- LaPO$_4$ (lanthanum phosphate) (Cmcm): DFT-r2SCAN hole effective mass along the a axis 1.9 m_0, effective hole mass parallel to b 4.4 m_0, m$_h$* along c 8.7 m_0
- Os$_2$IrO$_6$ (Pnnm): DFT-r2SCAN (remark: the magnetic order is undecided) maximum local magnetic moment 0.19 μB, μ_0M_s 0.00 T, absolute value of the spin polarization at E$_F$ 0.00 %, ferromagnetic stabilization energy relative to the lowest competing magnetic order -1 meV per magnetic atom
- BiCa$_2$As(110) surface (P4/mmm), 7.5 Å thick layer: r2SCAN+SOC electron work function 3.80 eV
- ZnMnSn2N4 (I-4), (123) surface: r2SCAN+rVV10 surface energy per unit area 1.54 J/m^2
- PaN (protactinium nitride) (Fm$\bar{3}$m): DFT-r2SCAN orbital-resolved DOS at E$_F$ for Pa 6d (eV⁻¹ per Pa atom) 0.22, orbital-resolved DOS at E$_F$ for Pa 5f (eV⁻¹ per Pa atom) 0.85, orbital-resolved DOS at E$_F$ for N 2p (eV⁻¹ per N atom) 0.014
- ScRhTe (F-43m), holes: HSE06 with spin–orbit coupling absolute Seebeck coefficient S(T = 300 K) at doping level N = 1e+18 cm⁻³ 393 μV/K, absolute Seebeck coefficient S(T = 300 K) at doping level N = 1e+19 cm⁻³ 206 μV/K, absolute Seebeck coefficient S(T = 300 K) at doping level N = 1e+20 cm⁻³ 74 μV/K, absolute Seebeck coefficient S(T = 300 K) at doping level N = 1e+21 cm⁻³ 29 μV/K
- ScAs$_3$Se$_6$ (R3m): rVV10 softest optical mode frequency at q = 0 (negative if unstable) 10.99 cm⁻¹
- CrMo$_6$W (P4/mmm): DFT-r2SCAN stiffness matrix element C$_{11}$ 412 GPa, stiffness matrix element C$_{12}$ 197 GPa, stiffness matrix element C$_{13}$ 144 GPa, stiffness matrix element C$_{33}$ 478 GPa, stiffness matrix element C$_{44}$ 107 GPa, stiffness matrix element C$_{66}$ 165 GPa
- pyrite-type iron diselenide, holes: HSE06 with spin–orbit coupling maximum power factor divided by relaxation time at 900 K 41 ×10¹⁰ W/(m K² s)
- AlNi$_5$P (P4/mmm): DFT-r2SCAN (remark: metallic, and in good metals electrons carry most of the heat) Pugh's ductility index (B/G) 1.99, longitudinal speed of sound 6.80 km/s, transverse elastic wave velocity v$_t$ 3.73 km/s, average sound velocity 4.16 km/s, Θ$_D$ 554 K, κ$_L$,min 1.6 W m-1 K-1
- Al$_4$RuLa (Pmma): DFT-r2SCAN unscreened Drude plasma frequency ħω_p 3.51 eV, minimum Drude plasma frequency over polarization directions 3.19 eV, lowest plasmon energy 14.80 eV, opaque-surface solar absorptance α$_{sol}$ 47 %, VLT (10 nm film) 22 %, hyperbolic spectral bandwidth Δ(ħω) 0.00 eV
- Pd$_6$Na$_2$P (Fm$\bar{3}$m): r2SCAN with the coupling to phonons Sommerfeld coefficient γ (r2SCAN, SOC-corrected where applicable) 6.58 mJ/(mol K²)
- FePdO4 (I41md): r2SCAN+U on-site magnetic moment m_Fe 3.47 μB, on-site magnetic moment m_Pd 0.09 μB
- Zr$_2$AsTe (P6$_3$/mmc): DFT-r2SCAN unscreened plasma frequency 3.81 eV, root mean square (RMS) electron velocity on the Fermi surface 5.52 ×10⁵ m/s, figure of merit ρ$_{0λ}$ 19.0 ×10⁻¹⁶ Ω m², lowest plasma frequency ω$_p$ 2.62 eV, plasma frequency along the direction where it is highest 4.29 eV, product of resistivity and electron mean free path along the most favourable axis 15.3 ×10⁻¹⁶ Ω m²
- ZnCdTe$_2$ (Cm): r2SCAN and r2SCAN+rVV10 largest linear electro-optic coefficient 5.39 pm/V, max. electro-optic FOM (n³r) 116 pm/V, maximum n³r/ε with ε along the applied field 11.0 pm/V
- Cu$_7$Rh (Fm$\bar{3}$m), neutral V$_\text{Cu}$ defect (next to 12 Cu), 32 atoms per supercell: DFT-r2SCAN mean outward relaxation of the nearest neighbours around the defect -0.014 Å, maximum host-atom displacement Δr$_{max}$ 0.014 Å
- HfO(SO4) (C2/c): DFT-r2SCAN E_above_hull 18 meV atom⁻¹, cohesive energy 5.77 eV atom⁻¹, mass per unit volume 5.11 g/cm³, E$_{form}$ (SOC) -2.410 eV atom⁻¹
- CeRbON (R3m): DFT-r2SCAN V/N 18.8 Å3/atom
- PdSb$_3$ (Im$\bar{3}$): r2SCAN+rVV10 nearest-neighbour bond length d(Pd–Sb) 2.69 Å
- DyRhSn (P-62m): DFT-r2SCAN imaginary part of the interband dielectric function at 0.5 eV 36, imaginary part of the interband dielectric function at 0.75 eV 20, imaginary part of the interband dielectric function at 1 eV 18, imaginary part of the interband dielectric function at 1.25 eV 16, imaginary part of the interband dielectric function at 1.5 eV 19, imaginary part of the interband dielectric function at 2 eV 17
- Zr3ZnC (Pm-3m): PET-MAD-S 1.6 (machine-learned potential) VRH shear modulus G 90.03 GPa, Hill Young's modulus E$_H$ 222.8 GPa, C$_{11}$ 295.9 GPa, C$_{12}$ 64.17 GPa, C$_{44}$ 75.98 GPa, Poisson's ratio (Hill) 0.237
- CaBe2Ge2-type Ir$_2$YSi$_2$, +1.2% [001] uniaxial strain: revTPSS density of states within about 0.2 eV of the Fermi energy 0.519 states/eV per atom
- Al$_3$B$_2$As$_5$ (I$\bar{4}$m2): DFT-PBEsol V/N 18.9 Å3/atom
- Ir$_{12}$Fe$_3$Mn (P4/mmm): DFT-r2SCAN stiffness matrix element C$_{11}$ 451 GPa, stiffness matrix element C$_{12}$ 228 GPa, stiffness matrix element C$_{13}$ 225 GPa, stiffness matrix element C$_{33}$ 447 GPa, stiffness matrix element C$_{44}$ 216 GPa, stiffness matrix element C$_{66}$ 219 GPa
- Sn$_3$AuPd$_4$La$_2$ (P$\bar{4}$m2): DFT-r2SCAN orbital-resolved DOS at E$_F$ for La 5d (eV⁻¹ per La atom) 0.90, orbital-resolved DOS at E$_F$ for La 4f (eV⁻¹ per La atom) 0.10, orbital-resolved DOS at E$_F$ for Pd 4d (eV⁻¹ per Pd atom) 0.29, orbital-resolved DOS at E$_F$ for Au 5d (eV⁻¹ per Au atom) 0.14, orbital-resolved DOS at E$_F$ for Sn 5s (eV⁻¹ per Sn atom) 0.052, orbital-resolved DOS at E$_F$ for Sn 5p (eV⁻¹ per Sn atom) 0.67
- Sn$_2$Mg (I4$_1$/amd): DFT-r2SCAN mass per unit volume 5.72 g/cm³
- HfAg$_2$Tl$_2$Te$_4$ (C2/m): r2SCAN with spin–orbit coupling VB spin splitting 0.00 meV, spin-splitting coefficient α$_{VB}$ 0.00 eV Å, conduction-band spin splitting 0.00 meV, conduction band spin splitting parameter α$_c$ 0.00 eV Å
- Ti$_2$Ge (P6$_3$/mmc): DFT-r2SCAN softest optical mode frequency at q = 0 (negative if unstable) 129.9 cm⁻¹
- Mg7Pd2Ga2 (C2/m): DFT-r2SCAN (remark: metallic, and in good metals electrons carry most of the heat) Pugh's ductility index (B/G) 1.79, longitudinal speed of sound 5.20 km/s, transverse elastic wave velocity v$_t$ 2.94 km/s, average sound velocity 3.27 km/s, Θ$_D$ 369 K, κ$_L$,min 0.88 W m-1 K-1
- SrY2MnN4 (Cmcm): DFT-r2SCAN nearest-neighbour bond length d(Mn–N) 1.79 Å, nearest-neighbour bond length d(Y–N) 2.32 Å, nearest-neighbour bond length d(Sr–N) 2.83 Å
- D03 Fe3Ga (Fm-3m): revTPSS length of lattice vector a 5.674 Å; vs measured: a = 5.812 Å
- Bi$_2$Ir$_2$O$_7$ (bismuth iridate) (Fd$\bar{3}$m), under biaxial strain of -0.75% in the (111) plane: WC V/N 12.4 Å3/atom